DFT results

## a-Ni0.55N0.31Si0.14
DFT (r2SCAN) results
remark: a learned potential made the glass; this method failed its lab check
κ_tot at 100 K: 1.33 W/m·K
κ_tot at 150 K: 1.89 W/m·K
κ_tot at 200 K: 2.41 W/m·K
κ_tot at 250 K: 2.91 W/m·K
κ_tot at 400 K: 4.38 W/m·K
κ_tot at 500 K: 5.38 W/m·K

## Sr2Bi2O2Se3 in C2/m, monoclinic, negative charge carriers (e⁻)
HSE06 + spin-orbit coupling results
peak thermoelectric power factor per relaxation time at room temperature: 15 ×10¹⁰ W/(m K² s)
peak thermoelectric power factor per relaxation time at 600 K: 27 ×10¹⁰ W/(m K² s)
peak thermoelectric power factor per relaxation time at 900 K: 38 ×10¹⁰ W/(m K² s)

## ordered Mg0.5Cd0.5S in R3m, rhombohedral
DFT (r2SCAN) results
average longitudinal optical (LO) phonon energy: 42 meV

## TiMn2Rh in P4/nmm, tetragonal
DFT (r2SCAN) results
E_form: -0.4 eV per atom

## Cs2Pb2S3 in P21/c
r2SCAN shifted to the HSE06 gap + spin-orbit coupling results
refractive index n for 589 nm light polarised almost normal to the a–b plane: 2.68
b-axis refractive index at 589 nm: 2.69
refractive index at 589 nm in a direction 5° from the a axis: 3.31

## Na2CuInF7 in Pnma, orthorhombic
r2SCAN+U results
copper electric field gradient (V_zz): 24.0 ×10²¹ V/m²
asymmetry parameter η of the Cu EFG tensor: 0.86
absolute value of the nuclear quadrupole coupling constant of copper: 128 MHz
highest ν_NQR(Cu): 71.2 MHz
indium electric field gradient (V_zz): 8.05 ×10²¹ V/m²
asymmetry parameter η of the In EFG tensor: 0.66

## LaMg2TaN4 in Pmn21, holes
r2SCAN + spin-orbit coupling results
Seebeck coefficient at 900 K and a carrier concentration of 1e+18 cm⁻³: 783 μV/K
Seebeck coefficient at 900 K and a carrier concentration of 1e+19 cm⁻³: 585 μV/K
Seebeck coefficient at 900 K and a carrier concentration of 1e+20 cm⁻³: 388 μV/K
Seebeck coefficient at 900 K and a carrier concentration of 1e+21 cm⁻³: 197 μV/K

## Pt6AuIn in P4/mmm, tetragonal
DFT (r2SCAN) results
calculated band gap including spin-orbit coupling: 0.00 eV

## NaV2O4 in Pmc21
r2SCAN+U results
mean atomic volume: 10 Å3/atom
experiment: NaV2O4 (C2/c): volume 11.58 Å³/atom (293 K, diffraction)

## Ni2Ge3O8 in C2/m, monoclinic
r2SCAN+rVV10 results
largest local magnetic moment (spin contribution): 1.673 μ_B

## ZrS2 (0001)/Ba4Ta2O9 (0001)
r2SCAN+rVV10 with HSE06 band edges results
valence band discontinuity ΔE_v (positive if higher in ZrS2): -0.10 eV
conduction band discontinuity ΔE_c (positive if higher in ZrS2): -4.03 eV

## Rh3B2 in R-3c
DFT (r2SCAN) results
E_form: -0.3 eV per atom

## Ti3Ag2 in I4/mmm, tetragonal
DFT (r2SCAN) results
logarithmic derivative of the magnetic moment with respect to volume: 1.45
bulk modulus (K): 117 GPa

## hexagonal ZnS(11-20) surface, top layer ZnS, then ZnS, from the bulk band edges
DFT (r2SCAN) results
surface ionization potential: 6.3 eV
experiment: ZnS (phase not stated): surface ionisation energy 7.5 eV

## Y3Ga3Ge2 in Cmcm, orthorhombic
DFT (r2SCAN) results
average interband contribution to Im(ε) in the 800–2500 nm range: 31

## Cs2SiS3 in C2/m, monoclinic, negative charge carriers (e⁻)
r2SCAN + spin-orbit coupling results
Seebeck coefficient at room temperature and a carrier concentration of 1e+18 cm⁻³: -571 μV/K
Seebeck coefficient at room temperature and a carrier concentration of 1e+19 cm⁻³: -373 μV/K
Seebeck coefficient at room temperature and a carrier concentration of 1e+20 cm⁻³: -182 μV/K
Seebeck coefficient at room temperature and a carrier concentration of 1e+21 cm⁻³: -39 μV/K